| compound | space group | functional | remark | result | lab value |
|---|---|---|---|---|---|
| BeNa$_{2}$N$_{4}$ | Aea2 | a learned potential, harmonic, on a structure that the potential relaxed and DFT didn't | - | minimum optical mode frequency at Γ from a machine-learning force field (MLFF, imaginary modes negative) 45 cm⁻¹; MLIP highest zone-center phonon frequency without the non-analytical correction 2120 cm⁻¹; phonon ω$_{min}$ over cell-doubling q (ML potential, < 0 if imaginary) 24 cm⁻¹; most negative phonon frequency (MLIP, 0 if no imaginary modes) 0 cm⁻¹; phonon ω$_{max}$ (MLIP) 2146 cm⁻¹; average vibrational frequency calculated with a machine-learned force field 487 cm⁻¹ | - |
| fluorite CdF2 | Fm-3m | WC | - | V/N 13 Å³/atom | volume = 13.03 Å³/atom (diffraction) |
| Na2LiBr3 | P-3m1 | r²SCAN, at 300 K with vibrations | - | r2SCAN volume at 300 K including vibrational effects 25.51 Å³/atom | - |
| lithium beryllium phosphate (LiBePO$_{4}$) | I-4 | DFT (PBE) | - | formation enthalpy -2.5 eV per atom | - |
| Zn2Te3O8 | C2/c | hybrid DFT (HSE06) | - | net magnetization 0.0 μ_B/atom | - |
| Ni$_{2}$GeSi$_{2}$ | I4/mmm | MACE-MPA-0 (machine-learned potential) | doubtful: it relaxed to a cell whose proportions differ from the given one's by over 8%; without LO-TO splitting | highest Γ-point phonon frequency 413 cm⁻¹ | - |
| RhTaP | Pnma | r²SCAN, from the optical spectrum | - | ħω_p (Drude) 3.20 eV | - |
| Sr$_{3}$BaAs$_{2}$ | P-3m1 | r²SCAN, for the best-conducting or the mean polarisation | - | energy ħω_pl of the lowest plasma resonance (highest-conductivity or mean polarisation) 0.93 eV | - |